Simulation summary

Yb-Au-In compound YbAu2In4 [P2_1/m] | r2SCAN | width of the hyperbolic region: 0.00 eV | mean imaginary part of the interband dielectric function from 800 to 2500 nm: 44
Ag2Ga2SeSTe2 [C2] | PBE0+SOC | min. optical phonon freq. at Γ (imag. as negative): 29.29 1/cm
rhombohedral SnSb2Te4(0001)/orthorhombic BaBr2(001) | r2SCAN+rVV10 with HSE06 band edges | valence band offset ΔEv (positive if lower in BaBr2): 1.89 eV | conduction band offset ΔEc (positive if lower in BaBr2): -3.08 eV
Rb2GeBr3Cl2I [P1], Cm order with 40% unlike pairs | LDA (remark: doubtful: it includes the strain energy of another functional's geometry) | ΔE relative to the Cm ordered structure (60% unlike pairs): 0.821 meV per atom
BaFe3(CO3)4 [R3] | HSE06 | calculated smallest direct gap: 3.81 eV
manganese iridium sulfide (Mn2IrS6) [P-1] | r2SCAN+rVV10 | energy above the hull (EAH): 64 meV per atom | E_coh: 4.31 eV per atom | ρ: 4.91 g/cm3 | ΔEf with SOC: -0.647 eV per atom
wurtzite GaN [P63mc] | HSE06 | calculated smallest direct gap: 3.20 eV | bandgap calculated with spin–orbit coupling (SOC): 3.20 eV [experimental value: band gap 3.42 eV (wurtzite, 300 K), band gap 3.39 eV (bulk)]
La-Mn-Al compound LaMnAl4 [Pmma] | r2SCAN+SOC | MCA constant: 0.21 MJ/m³ | anisotropy energy E_ani: 0.15 meV per magnetic atom
film of hexagonal YB2(10-11) on cubic BeSe(100) | r2SCAN+rVV10 (remark: this method failed a lab check: work of separation) | interface separation energy: 1.79 J/m2
calcium indium antimonide (CaIn2Sb2) [R-3m] | r2SCAN+rVV10 (remark: metallic, and in good metals electrons carry most of the heat) | bulk-to-shear modulus ratio: 1.81 | longitudinal speed of sound: 3.76 km s⁻¹ | vt: 2.12 km s⁻¹ | mean sound velocity vm: 2.36 km s⁻¹ | Debye temperature θD: 222 K | minimum phonon thermal conductivity: 0.44 W m⁻¹ K⁻¹
Ni3PtGa2 [Cmmm] | r2SCAN | Ga 4p electron count per atom (filled states): 2.4 | occupied Ga 4p band center relative to the Fermi level: -4.62 eV
Co5Zn [P-62m] | r2SCAN | CIE 1976 lightness: 85 | a* (CIELAB colour): 0.00 | color parameter b*: 4 | chroma in the CIE L*a*b* colour space: 4
SrAl2O4 (strontium monoaluminate) [P6_3], nitrogen incorporated on the oxygen sublattice (site 2 of 4), 1 in 24 | r2SCAN | calculated widest gap in the density of states around EF: 2.332 eV | calculated energy gap between occupied and unoccupied states: 1.852 eV [experimental value: undoped SrAl2O4 (P21): optical gap 6.5 eV (onset of fundamental absorption in VUV spectra)]
Sr-Mg-Bi compound SrMgBi2 [I4/mmm] | r2SCAN+rVV10 | size of the Mg NMR quadrupolar coupling CQ: 0.348 MHz | maximum magnesium nuclear quadrupole resonance (NQR) frequency: 0.104 MHz
InZrF5 [P21/c] | HSE06 | calculated smallest direct gap: 4.21 eV | bandgap calculated with spin–orbit coupling (SOC): 4.17 eV
Mo(110) on C-ended W2C(110) (ζ-Fe2N structure) | r2SCAN+rVV10 | work of interfacial separation per unit area: 4.48 J/m2 | work of adhesion (limited to the metal's work of cohesion): 4.48 J/m2 | wetting angle: 70.8 degrees | interfacial separation: 1.60 angstrom
LaAlO3 (lanthanum aluminium oxide) [C2/c] | r2SCAN | net spin moment: 0.0 μB per atom
ordered Mg0.5Hg0.5Te [R3m] | Boltzmann equation in r2SCAN+rVV10 | relative coherence contribution to the lattice thermal conductivity at room temperature (BTE, r2SCAN): 5.16 % | κ_lat anisotropy (most conductive over least conductive direction) at room temperature in r2SCAN with a dispersion correction: 1.66 | vdW-corrected r2SCAN phonon thermal conductivity κph in the direction of poorest heat conduction at room temperature: 1.05 W m⁻¹ K⁻¹ | average frequency-normalised phonon broadening at room temperature from r2SCAN including dispersion interactions: 5.7 % | average κL at room temperature (BTE, r2SCAN): 1.52 W m⁻¹ K⁻¹
strontium rhenium fluoride (SrReF6) [R-3] | r2SCAN shifted to the HSE06 gap | threshold energy for direct absorption of 1 per micrometer: 4.28 eV | calculated E_onset − Eg: 0.03 eV | threshold energy for direct absorption of 10 per micrometer: 8.44 eV | direct absorption coefficient at 589 nm: 0.00 per μm | ideal solar conversion efficiency of a 0.5 micron thick PV cell without phonon-assisted absorption: 0.0 %
CaAg2Zn2 [I4/mmm] | r2SCAN | main component Vzz of the EFG tensor at Ca: 1.39 ×10²¹ V/m² | calcium electric field gradient (EFG) asymmetry parameter: 0.00 | size of the Ca NMR quadrupolar coupling CQ: 1.37 MHz | maximum calcium nuclear quadrupole resonance (NQR) frequency: 0.293 MHz
rubidium europium fluoride (Rb2EuF6) [P-3m1] | r2SCAN shifted to the HSE06 gap | ordinary-ray index of refraction at a wavelength of 589 nm: 1.85 | index of refraction along c at a wavelength of 589 nm: 1.67
monoclinic gallium sesquioxide, complex formed by silicon incorporated on the gallium sublattice and lithium incorporated on the gallium sublattice | HSE06 | (0/+) CTL above the VBM: 1.11 eV | (0/+) CTL below the CBM: 3.07 eV | (-/0) CTL above the VBM: 1.33 eV | (-/0) CTL below the CBM: 2.85 eV
MgPt6Al5 [C2/m] | r2SCAN | CIE 1976 lightness: 80 | a* (CIELAB colour): -2 | color parameter b*: 5 | chroma in the CIE L*a*b* colour space: 5
rubidium neodymium copper sulfide (RbNd2CuS4) [Cmcm] | r2SCAN | C44: 23.9 GPa | C55: 28.8 GPa | C66: 39.6 GPa